Calculated properties

DFT-r2SCAN gives Ni2TmGe in Pnma a density of 9.80 g/cm3, a signed distance to the hull of all other phases (positive above) of 31 meV per atom and a total DOS at the Fermi energy of 0.37 per eV per atom.

DFT-r2SCAN gives MnSe in P-43m a largest local moment of 4.45 μ_B and a magnetization of 1.04 T.

HSE06+D3 gives KAlGe2O6 in P-31m a calculated VBM–CBM gap of 6.27 eV.

DFT (LDA) predicts that Mo has a volume of 15.1 Å³/atom. Experimentally, it has a volume of 15.57 Å³/atom (diffraction).

DFT-PBEsol predicts that B20 PtAl in P213 (at 3 GPa) has a ρ(300 K) of 23.6 μΩ-cm. When PtAl (cubic chiral B20 (FeSi type), P213) at ambient pressure is measured, the resistivity is 51 μΩ cm (single crystal, 300 K, electrical transport).

PET-OMAD-S (machine-learned potential) predicts that VN in P-6m2 (lattice fixed to that of TaN) has a stiffness matrix element C44 of 87.99 GPa, a ν_H of 0.114, a polycrystalline longitudinal sound velocity of 7.358 km/s, a S-wave velocity of the polycrystalline material of 4.855 km/s and a Debye characteristic temperature from elastic data of 719.5 K. In the lab, VN (Fm-3m) shows a Poisson's ratio of 0.256 (film, VRH average of measured elastic constants). In the lab, unstrained VN (B1, Fm-3m) shows a Debye temperature of 420 K (calorimetric, computed per mole of metal atoms only, low-temperature specific heat).

DFT-r2SCAN gives Na4K2Te3 in I4/mmm a density of 2.99 g/cm3, a signed distance to the hull of all other phases (positive above) of 8 meV per atom and an E_coh of 2.60 eV/atom.

rev-vdW-DF2 gives AuCuCl4 in C2/c a magnetic moment of 0.00 μB/atom.

DFT-PBE predicts that a neutral Si vacancy in SiAl2 in P-3m1 (27-atom cell) has a N(E) within ~0.4 eV of E_F of 0.417 states/eV per atom.

DFT-r2SCAN predicts that AgIn3As2S2 in P-4m2 has a volume of 26.5 Å³/atom.

DFT-PBE gives hcp Y in P6_3/mmc (biaxially strained by -1.5% in the (11-20) plane) a N(E) within ~0.2 eV of E_F of 1.911 states/eV per atom, a mean magnitude of the group velocity on the Fermi surface of 2.691 10⁵ m/s, a strain energy per atom of 3.554 meV per atom and an average in-plane stress (σ_xx + σ_yy)/2 (tensile > 0) of -1.313 GPa.

DFT-r2SCAN predicts that TiH3 in Fm-3m has a density of 3.79 g/cm3, a signed distance to the hull of all other phases (positive above) of 228 meV per atom, an E_coh of 3.10 eV/atom and a total DOS at the Fermi energy of 0.36 per eV per atom.